The electron affinity of iron is 15 kJ/mol.

Tables give the electron affinity of thallium as 31 kJ/mol.

The electron affinity of sulfur is 200 kJ/mol.

Cobalt's electron affinity is 64 kJ/mol.

The element phosphorus has an electron affinity of 72 kJ/mol.

Nitrogen has no positive electron affinity: its atomic anion is unbound.

The electron affinity of dysprosium is 1.5 kJ/mol.

Tables give the electron affinity of neodymium as 9.4 kJ/mol.

In the gas phase, antimony has an electron affinity of 101 kJ/mol as a free atom.

For titanium, the electron affinity is 7.3 kJ/mol.